Task: estimate the rVV10 result for RhO2F6 (P-1) (at 8 GPa).
Answer: lowest Γ-point phonon frequency excluding acoustic modes (imaginary reported as negative) 131.6 cm-1

Task: estimate the SG4 result for α-quartz GeO2 (P3121) (+1.5% biaxial strain in the (0001) plane).
Answer: lowest Γ-point phonon frequency excluding acoustic modes (imaginary reported as negative) 106.7 cm-1, one-third of the trace of the high-frequency dielectric tensor 3.069, directionally averaged long-wavelength refractive index 1.752 and extraordinary minus ordinary refractive index 0.022
Experiment gives unstrained GeO2 (P42/mnm) an electronic permittivity of 4.1 (in the basal plane). Experiment gives unstrained GeO2 (hexagonal, P3121) a size of the birefringence of 0.04. Experiment gives unstrained GeO2 (quartz, P3121) a refractive index of 1.735.